{"formula": "RbLiMnCl4", "sg": "P21/m", "xc": "r²SCAN+U+rVV10 shifted to the HSE06 gap", "b-axis refractive index at 589 nm": 1.70, "n (λ = 589 nm, E at 35° to a)": 1.71, "n(589 nm) at 44° from c": 1.73}
{"formula": "Pt4Co4Ge", "sg": "I4/mmm", "xc": "DFT-HSE06", "remark": "doubtful: it includes the strain energy of another functional's geometry", "formation energy [eV atom⁻¹]": -0.3}
{"formula": "Sr6As2NS", "sg": "P21/c", "xc": "r²SCAN+rVV10", "unscreened plasma frequency [eV]": 0.81, "r.m.s. Fermi speed [×10⁵ m/s]": 1.66, "ρ·λ [×10⁻¹⁶ Ω m²]": 148, "plasma frequency along the direction where it is lowest [eV]": 0.74, "Drude plasma energy (maximum over directions) [eV]": 0.85, "electrical resistivity times electron mean free path (ρ·λ) for transport along the best axis [×10⁻¹⁶ Ω m²]": 116}
{"formula": "Fe5Rh8Si3", "sg": "Pm-3m", "xc": "DFT-r2SCAN", "remark": "the magnetic order is undecided", "highest magnetic moment on any atom [μB]": 3.35, "μ_0M_s [T]": 1.19, "Fermi-level spin polarization magnitude [%]": 54}
{"formula": "Pb5Zr4TiO15", "sg": "Cm", "xc": "DFT-r2SCAN", "B/G": 2.35, "v_l [km s⁻¹]": 5.01, "transverse sound velocity [km s⁻¹]": 2.61, "average acoustic velocity [km s⁻¹]": 2.92, "Debye characteristic temperature [K]": 358, "minimum lattice thermal conductivity [W m-1 K-1]": 0.96}
{"formula": "Mg6Ag2Pd", "sg": "P-3m1", "case": "on the lattice of Mg6Rh2Pd", "xc": "DFT-HSE06", "calculated band-gap energy [eV]": 0.0}
{"formula": "CaAgO2", "sg": "Cmmm", "xc": "DFT-r2SCAN", "volumetric mass density [g/cm3]": 5.66}
{"formula": "Y4Se3S", "sg": "Cmmm", "xc": "DFT-HSE06", "calculated band-gap energy [eV]": 0.0}
{"formula": "KPb2BiCl8", "sg": "P2/m", "xc": "r²SCAN+rVV10", "effective mass of electrons [mₑ]": 0.69}
{"formula": "(1 0 0)-oriented Cu2Mn3O8 surface", "sg": "C2/m", "case": "top layer Cu, then 2 O", "xc": "r²SCAN+U", "shift of the outer Cu atoms toward the vacuum, relative to the slab midplane [angstrom]": -0.70}
{"formula": "(10-17)-oriented Fe6NiIr3 surface", "sg": "R3m", "xc": "DFT-r2SCAN", "surface energy σ [J/m^2]": 2.3}
{"formula": "Zn2Pt3O8", "sg": "C2/m", "xc": "r²SCAN + spin-orbit coupling", "intrinsic charge-carrier density (n_i, 900 K) [cm^-3]": 3.6e+16}
{"formula": "Na2Cu2F7", "sg": "Imma", "xc": "r²SCAN+U", "volumetric mass density [g/cm3]": 3.83, "signed distance to the hull of all other phases (positive above) [meV atom⁻¹]": -7}
{"formula": "ScNiRu2C", "sg": "P4/mmm", "case": "99Ru Mössbauer spectrum", "xc": "DFT-r2SCAN", "δ(Ru) relative to metallic Ru [mm/s]": -0.31, "e²qQ for Ru [mm/s]": 0.61, "V_zz at the Ru nucleus [×10²¹ V/m²]": 7.93, "EFG asymmetry parameter η at the Ru site": 0.48}
{"formula": "AuInCr4S8", "sg": "F-43m", "xc": "DFT-r2SCAN", "rms vibrational amplitude of gold along a single axis at T = 298 K [angstrom]": 0.128, "rms vibrational amplitude of indium along a single axis at T = 298 K [angstrom]": 0.085, "rms vibrational amplitude of chromium along a single axis at T = 298 K [angstrom]": 0.077, "rms vibrational amplitude of sulfur along a single axis at T = 298 K [angstrom]": 0.082}
{"formula": "Sr3GdCoO6", "sg": "R-3c", "xc": "r²SCAN+U shifted to the HSE06 gap", "long-wavelength refractive index": 2.00, "high-frequency dielectric constant": 4.01, "refractive index at 589 nm": 2.05, "long-wavelength birefringence": 0.092, "refractive-index anisotropy at 589 nm": 0.103, "Abbe no.": 28}
{"formula": "CoIr4Zn2SiB2", "sg": "P4/mbm", "xc": "DFT-r2SCAN", "bulk elastic modulus [GPa]": 269}
{"formula": "F-43m InP(110) on P63/mmc BN(0001)", "xc": "r²SCAN+rVV10 with HSE06 band edges", "valence band offset E_v(InP) − E_v(BN) [eV]": 1.23, "conduction band offset E_c(InP) − E_c(BN) [eV]": -2.91}
{"formula": "PdNiSn4", "sg": "P4/mmm", "case": "+2.25% [001] uniaxial strain", "xc": "rSCAN", "density of states within about 0.2 eV of the Fermi energy [states/eV per atom]": 0.394}
{"formula": "Cd3SnS2Se2", "sg": "Cmmm", "case": "fixed Pb3SnS2Se2 cell", "xc": "DFT-r2SCAN", "softest optical mode frequency at q = 0 (negative if unstable) [cm⁻¹]": -120.9}
{"formula": "KGdCl4", "sg": "P-1", "xc": "r²SCAN+rVV10 shifted to the HSE06 gap", "n (λ = 589 nm, E at 26° to b)": 1.70, "n (λ = 589 nm, E at 35° to a)": 1.73, "n(589 nm) at 3° from c": 1.74}
{"formula": "MnGaAlO4", "sg": "Cmcm", "xc": "r²SCAN+U", "shortest Al–O distance [angstrom]": 1.75, "shortest Ga–O distance [angstrom]": 1.82, "shortest Mn–O distance [angstrom]": 2.18}
{"formula": "SrSn2Cl6·5H2O", "sg": "C2/c", "case": "hole self-trapping", "xc": "r²SCAN+rVV10", "self-trapping energy [eV]": 1.07, "height of the level above the top of the valence band [eV]": 2.54, "lattice distortion energy [eV]": 1.47, "migration barrier [eV]": 0.48}
{"formula": "LiBaCuAs2", "sg": "I-4m2", "xc": "DFT-r2SCAN", "EFG asymmetry parameter η at the Cu site": 0.00, "Cu quadrupolar coupling constant C_Q (absolute value) [MHz]": 2.53, "highest Cu NQR frequency [MHz]": 1.26, "V_zz at the As nucleus [×10²¹ V/m²]": 28.2, "EFG asymmetry parameter η at the As site": 0.66, "As quadrupolar coupling constant C_Q (absolute value) [MHz]": 212}
{"formula": "Ga5As4Sb", "sg": "Imm2", "xc": "DFT-PBEsol", "remark": "doubtful: the gap is so narrow that the bands may be crossed or inverted", "calculated band-gap energy [eV]": 0.0}
{"formula": "Li2ZnGeS4", "sg": "C2", "xc": "SevenNet-l3i5+D3(BJ) (machine-learned potential)", "mean atomic volume [A^3/atom]": 19, "experiment": "Li2ZnGeS4 (Pc): volume = 19.84 Å³/atom (296 K, diffraction)"}
{"formula": "Ba4InTaO8", "sg": "Cmmm", "xc": "r²SCAN shifted to the HSE06 gap", "direct absorption onset at α = 1 μm⁻¹ [eV]": 5.30, "calculated offset of the absorption onset above the band gap [eV]": 0.43, "direct absorption onset at α = 10 μm⁻¹ [eV]": 5.85, "α at 589 nm (direct transitions only) [per μm]": 0.00, "limiting efficiency of a 0.5-micrometre-thick solar cell based on the direct absorption spectrum [%]": 0.0}
{"formula": "SrSc4Pd5", "sg": "P4/mmm", "xc": "DFT-r2SCAN", "avg. Bader charge (Sr) [e]": 1.24, "avg. Bader charge (Sc) [e]": 1.60, "avg. Bader charge (Pd) [e]": -1.53}
{"formula": "CsPtTeO6", "sg": "P312", "xc": "DFT-r2SCAN", "mean combined spin moment of each Pt atom and the polarization it induces [μB]": 1}
{"formula": "P4/mmm TiAlN2(001) [rock salt (100)] on Fddd Sc2Se3(111)", "xc": "r²SCAN+rVV10", "minimum interfacial distance [angstrom]": 2.55, "interfacial dipole [eV]": -3.38}
{"formula": "LaRhCu", "sg": "Imma", "xc": "DFT-r2SCAN", "density of states at the Fermi level [per eV per atom]": 0.40}
{"formula": "Cr3Al", "sg": "Pm-3n", "xc": "DFT-r2SCAN", "density of states within about 0.2 eV of the Fermi energy [states/eV per atom]": 0.685, "G_Hill [GPa]": 127.5, "E_VRH [GPa]": 322.5, "c11 [GPa]": 432.5, "c12 [GPa]": 127.2, "c44 [GPa]": 113.0}